Computed values

Compound & Symmetry & Case & observed & Method & Calculated band gap [eV] \\
\hline
Sr3Cl2F4 & Amm2 & - & - & HSE & 7.17 \\
BrHOSr & #186 & - & - & WC & 4.22 \\
Ag$_{15}$InN$_{32}$P$_{15}$Sc & #82 & - & - & r²SCANh & 2.86 \\
Cs$_4$O$_{10}$Pu$_3$ & #38 & - & - & HSE & 1.77 \\
calcium tin oxide & #63 & - & CaSnO3 (perovskite, Pnma): optical gap 4.44 eV & LDA (VWN) & 2.51 \\
AgAlGeSe4 & I-4 & - & AgAlGeSe4 (phase not stated): band gap 2.02 eV & HSE & 2.49 \\
CdSe$_2$Te$_2$Zn$_3$ & #6 & -3.6% (010) biaxial strain & - & r²SCAN & 1.04 \\
zircon scandium vanadate & - & +1.5% (110) biaxial strain & unstrained ScVO4 (I41/amd): optical gap 3.49 eV (77 K, lowest band of the luminescence excitation spectrum) & vdW-DF-C09 & 2.62 \\